formula	symmetry	lab value	method	mean hole effective mass mh* [mₑ]
Tb6IrI10	No. 2	-	r²SCAN+rVV10, without spin-orbit coupling, averaged at 300 K, over all directions	2.46
Sr2FeSbO6	C2/m	-	r²SCAN+rVV10, without spin-orbit coupling, averaged at 300 K, over all directions	0.84
2H-copper aluminum oxide	No. 194	CuAlO2 (delafossite 3R, R-3m): hole mass 0.6 m_e (single crystal, in the basal plane, 300 K, ARPES)	r²SCAN+rVV10, averaged at 300 K	3.37